compound; space group; system; functional; remark; result; experimental value
Mn2InSbO6; R3; -; PBEsol; not the ground state; "density of states within about 0.2 eV of the Fermi level 0.265 states/eV per atom; spin polarisation near the Fermi level 90.99 %; largest spin moment on one atom 4.181 μB"; Mn2InSbO6 (alloy, R3): ordered moment 3.2 μB (for Mn, 2 K, neutron powder diffraction)
SrY3Mg4; P4/mmm, no. 123; -; HISS; -; density of states within about 0.2 eV of the Fermi level 0.801 states/eV per atom; -
CdZn4Al2; C2/m, no. 12; -; r2SCAN; doubtful; density of states within about 0.2 eV of the Fermi level 0.307 states/eV per atom; -
RuRh; P-3m1, no. 164; -; optB88-vdW; -; density of states within about 0.2 eV of the Fermi level 1.179 states/eV per atom; -
MoInOF2; P4/mmm, no. 123; -; LDA; -; density of states within about 0.2 eV of the Fermi level 0.604 states/eV per atom; -
Ti3GeO; Pm-3m, no. 221; -; r2SCAN; -; "density of states within about 0.2 eV of the Fermi level 0.705 states/eV per atom; spin polarisation near the Fermi level -18.69 %; largest spin moment on one atom 0.785 μB"; -
Ta4Mo; -; (100) surface slab, about 11 Å thick ({210} on the underlying cubic axes); vdW-DF2; -; density of states within about 0.2 eV of the Fermi level 1.050 states/eV per atom; -
FeCoPtNi; P2/m, no. 10; +2% biaxial strain in the (100) plane; PBEsol; -; "density of states within about 0.2 eV of the Fermi level 0.875 states/eV per atom; mean Fermi velocity 3.261 10⁵ m/s; spin polarisation near the Fermi level -55.10 %; largest spin moment on one atom 2.889 μB; mean in-plane stress, positive in tension 8.284 GPa"; -
Hf2ScN; P63/mmc, no. 194; +1.5% biaxial strain in the (10-10) plane; PBEsol; -; "density of states within about 0.2 eV of the Fermi level 1.077 states/eV per atom; energy relative to the unstrained cell 6.183 meV/atom; mean in-plane stress, positive in tension 3.789 GPa"; -
CoIn4; Pm-3m, no. 221; -; rev-vdW-DF2; -; density of states within about 0.2 eV of the Fermi level 0.471 states/eV per atom; -
Ta7Pt; I4/mmm, no. 139; -; MS1; -; density of states within about 0.2 eV of the Fermi level 0.658 states/eV per atom; -
ScPtCuGa; F-43m, no. 216; -; r2SCAN+SOC; -; "density of states within about 0.2 eV of the Fermi level 0.436 states/eV per atom; mean Fermi velocity 5.698 10⁵ m/s"; -
Mo2Si; P-31m, no. 162; -; LDA; -; density of states within about 0.2 eV of the Fermi level 0.458 states/eV per atom; -
Ca2Pt3Sn; R-3m, no. 166; -; vdW-DF3-opt1; -; density of states within about 0.2 eV of the Fermi level 0.467 states/eV per atom; -
PdAuSn6; R-3, no. 148; on the lattice of NiAuSn6; r2SCAN; -; density of states within about 0.2 eV of the Fermi level 0.379 states/eV per atom; -
Ti5In2Sb; I4/mmm; (100) surface, 6.2 Å film; HSE06; -; density of states within about 0.2 eV of the Fermi level 0.758 states/eV per atom; -
VAu2; Immm, no. 71; -; PBEsol+SOC; not the ground state; "density of states within about 0.2 eV of the Fermi level 1.095 states/eV per atom; largest spin moment on one atom 1.488 μB; largest orbital moment on one atom, in size 0.082 μB"; -
Ca3AuSn2; P4/mmm, no. 123; -; r2SCAN+SOC; -; density of states within about 0.2 eV of the Fermi level 0.400 states/eV per atom; -
BaHfBi2; R-3m, no. 166; +2% biaxial strain in the (0001) plane; HSE06; -; "density of states within about 0.2 eV of the Fermi level 0.145 states/eV per atom; energy relative to the unstrained cell 6.300 meV/atom; mean in-plane stress, positive in tension 1.435 GPa"; -
ScLiGa2; R-3m, no. 166; -; MS2; -; "density of states within about 0.2 eV of the Fermi level 0.345 states/eV per atom; mean Fermi velocity 5.535 10⁵ m/s"; -
VTaCB; P-6m2; -; LDA; -; "density of states within about 0.2 eV of the Fermi level 0.348 states/eV per atom; mean Fermi velocity 4.255 10⁵ m/s"; -
Zn3CoN; P4/mmm; +2% uniaxial strain along [001], other dimensions held; r2SCAN; -; "density of states within about 0.2 eV of the Fermi level 0.284 states/eV per atom; spin polarisation near the Fermi level -23.56 %; largest spin moment on one atom 0.965 μB; energy relative to the unstrained cell 4.825 meV/atom; uniaxial stress, positive in tension 6.023 GPa"; -
NaUO4; R-3m, no. 166; -; HSE06; -; density of states within about 0.2 eV of the Fermi level 0.156 states/eV per atom; -
La2PtNiN; P4/mmm, no. 123; -; r2SCAN; -; density of states within about 0.2 eV of the Fermi level 0.763 states/eV per atom; -